Simulation summary

B11 TiAg [P4/nmm] / rVV10 / mean atomic volume: 17.7 Å³/atom; vs measured: TiAg (P4/mmm): volume 17.17 Å³/atom (diffraction)
Pt10As3Te17 [P-1] / r2SCAN meta-GGA / mean atomic volume: 24.9 Å³/atom